Computed values

Task: estimate the r2SCAN result for K4SiS4 [P4_2/nmc, No. 137].
Answer: r2SCAN gap without the coupling 3.48 eV

Q: What does r2SCAN give for Rb2Li3AlO4 [Ibam]?
A: The r2SCAN gap without the coupling is 4.89 eV.

Q: What does r2SCAN give for BiI3 [P-31m, No. 162]?
A: The r2SCAN gap without the coupling is 2.58 eV.
As measured, BiI3 (R-3) has a band gap of 1.69 eV (optical absorption).

Task: estimate the r2SCAN result for WO2F2 [Cc, No. 9].
Answer: r2SCAN gap without the coupling 2.91 eV

Task: estimate the r2SCAN result for C4H3BrO4 [P-1, No. 2].
Answer: r2SCAN gap without the coupling 2.99 eV

Task: estimate the r2SCAN result for Sc2VO4(AsO4) [I-4m2, No. 119].
Answer: r2SCAN gap without the coupling 3.55 eV

Q: What does r2SCAN give for SeF [P1, No. 1]?
A: The r2SCAN gap without the coupling is 1.94 eV.

Q: What does r2SCAN give for SrLaAsO [Pmc2_1, No. 26]?
A: The r2SCAN gap without the coupling is 0.69 eV.

Task: estimate the r2SCAN result for SrNH [Pnma].
Answer: r2SCAN gap without the coupling 2.41 eV

Task: estimate the r2SCAN result for stannite Cu2ZnSnS4.
Answer: r2SCAN gap without the coupling 0.34 eV

Task: estimate the r2SCAN result for Rb3Tl3HgCl8 [R-3m].
Answer: r2SCAN gap without the coupling 3.11 eV

Task: estimate the r2SCAN result for NiO2 [R-3m].
Answer: r2SCAN gap without the coupling 1.35 eV